Q: What does r2SCAN+rVV10 give for Ca5Bi3H (P63/mcm)?
A: The distance to the next valence band is 1.75 eV.

Q: What does r2SCAN+rVV10 give for NiRh₂Sb₃ (R-3c)?
A: The magnetic moment is 0.00 μB/atom.

Q: What does r2SCAN+rVV10 shifted to the HSE06 gap give for Cd4BeSe5 (I-4)?
A: The refractive index at 589 nm (across c) is 2.77 and the refractive index at 589 nm (along c) is 2.79.

Q: What does DFT-r2SCAN give for V₃Fe₂Al₂ (R-3m)?
A: The field gradient Vzz (Fe) is 1.96 ×10²¹ V/m², the field gradient's asymmetry (Fe) is 0.00, the field gradient Vzz (Al) is 0.95 ×10²¹ V/m², the field gradient's asymmetry (Al) is 0.00, the quadrupole coupling size (Al) is 3.37 MHz and the highest NQR line (Al) is 1.01 MHz.

Task: estimate the r2SCAN+rVV10 result for Au₃NbTe₄ (P-43m).
Answer: volume 29.9 Å³/atom

Task: estimate the r2SCAN+rVV10 shifted to the HSE06 gap result for C₄H₃Cl₄O₄Rb (P-1).
Answer: onset of direct absorption at 1 per μm 5.79 eV, theoretical onset above band gap 0.08 eV, onset of direct absorption at 10 per μm 6.53 eV, direct absorption at 589 nm 0.00 per μm and efficiency of an ideal solar cell 0.5 μm thick by direct absorption 0.0 %

Task: estimate the DFT-r2SCAN result for demicheleite-(Br) (bismuth thiobromide) (Pnma).
Answer: formation energy -0.64 eV/atom
Measurements on it find a formation enthalpy of -168 kJ/mol, or -0.581 eV per atom (at 298 K, from decomposition pressures).

Q: What does r2SCAN+rVV10 give for C₇H₃NO₆U (P2₁/c)?
A: The field gradient Vzz (U) is 107 ×10²¹ V/m², the field gradient's asymmetry (U) is 0.17, the field gradient Vzz (N) is -7.34 ×10²¹ V/m², the field gradient's asymmetry (N) is 0.20, the quadrupole coupling size (N) is 3.63 MHz and the highest NQR line (N) is 2.90 MHz.

Task: estimate the DFT-r2SCAN result for Ni₂Ga₃ (P-3m1).
Answer: interband ε2 (0.5 eV) 28, interband ε2 (0.75 eV) 11, interband ε2 (1 eV) 9.7, interband ε2 (1.25 eV) 19, interband ε2 (1.5 eV) 15 and interband ε2 (2 eV) 17

Q: What does DFT-r2SCAN give for Heusler NbCo2Al (Fm-3m) (-0.8% biaxial strain in the (001) plane)?
A: The density is 7.617 g/cm³, the mean distance to the nearest neighbour is 2.563 Å, the shortest distance from Nb to its first shell of neighbours is 2.563 Å, the longest distance from Nb to its first shell of neighbours is 2.563 Å and the strain normal to the (001) plane is 0.766 %.

Task: estimate the DFT-r2SCAN result for YWN₃ (R3c).
Answer: powder d 48.6 pm/V, largest d with pump and harmonic polarised alike 82.5 pm/V and Miller ratio 0.051 pm/V

Q: What does OFR2 give for Hf₂HgN (P6₃/mmc)?
A: The volume is 16.2 Å³/atom.